DFT results

At the LAK level, orthorhombic PtPdSi2 in Pmc21, no. 26 shows an average volume per atom of 15.4 A^3/atom. At the r2SCAN level, orthorhombic Sc3Zn in Immm, no. 71 shows an average volume per atom of 21.5 A^3/atom. At the HISS level, orthorhombic Co3Zn2B2 in Cmmm, no. 65 (spins alternating (001) planes) (remark: doubtful: the cell isn't fully relaxed) shows an average volume per atom of 10.2 A^3/atom. At the r2SCAN level, TiV3Ga2 in C2/m shows an average volume per atom of 14.5 A^3/atom. According to r²SCAN+U, Fe2OF3 in Imma has an average volume per atom of 11.6 A^3/atom. At the r2SCAN level, tetragonal Zr5Ni4Al in P4/m, no. 83 shows an average volume per atom of 17.0 A^3/atom. At the r²SCAN+D4 level, W26S53 in Cm shows an average volume per atom of 19.1 A^3/atom. According to PBEsol, monoclinic Zr4NiS8 in C2/m, no. 12 has an average volume per atom of 19.2 A^3/atom. According to PBEsol, rhombohedral InTlCl6 in R-3, no. 148 has an average volume per atom of 25.1 A^3/atom. According to r²SCAN+rVV10, monoclinic KCuZrTe3 in P21/m, no. 11 has an average volume per atom of 29.6 A^3/atom. At the r²SCAN+U level, monoclinic GaV3O8 in Cm, no. 8 shows an average volume per atom of 11.4 A^3/atom. At the r²SCAN+rVV10 level, triclinic In2RuMoSe6 in P1, no. 1 (no spin) shows an average volume per atom of 24.4 A^3/atom. According to PET-OMat-S (machine-learned potential), monoclinic In3AlN3As in Cm, no. 8 has an average volume per atom of 17.2 A^3/atom. According to vdW-DF3-opt1, cubic Ba2TiSnO6 in Fm-3m, no. 225 has an average volume per atom of 13.4 A^3/atom. At the r2SCAN level, La3YbCu2O8 in P4mm shows an average volume per atom of 13.7 A^3/atom. At the PET-OMat-S (machine-learned potential) level, rhombohedral NaGdSe2 in R-3m, no. 166 shows an average volume per atom of 26.6 A^3/atom. According to PBEsol, CsPbBr3 in Cmcm has an average volume per atom of 37.1 A^3/atom. In the lab, CsPbBr3 (Pnma) shows a volume of 39.66 Å³/atom (293 K, diffraction). According to r2SCAN, Sr3SiO5 in I4/mcm has an average volume per atom of 14.2 A^3/atom. In the lab, Sr3SiO5 (P4/ncc) shows a volume of 14.32 Å³/atom (diffraction). According to PBEsol, orthorhombic Ta2V2CN3 in Pmm2, no. 25 has an average volume per atom of 9.7 A^3/atom. At the r2SCAN level, tetragonal TaRu5Si4 in P4/mmm, no. 123 shows an average volume per atom of 13.0 A^3/atom. At the optPBE-vdW level, rhombohedral Ca2ScBiO6 in R-3, no. 148 shows an average volume per atom of 13.7 A^3/atom. At the r2SCAN level, Sr2Cu3AgTe4 in C222 shows an average volume per atom of 25.4 A^3/atom. At the r2SCAN level, tetragonal Ce2Ti2O5Se2 in I4/mmm, no. 139 shows an average volume per atom of 16.7 A^3/atom. At the r2SCAN level, mattagamite (CoTe2) shows an average volume per atom of 22.4 A^3/atom. In the lab, it shows a volume of 21.60 Å³/atom (diffraction).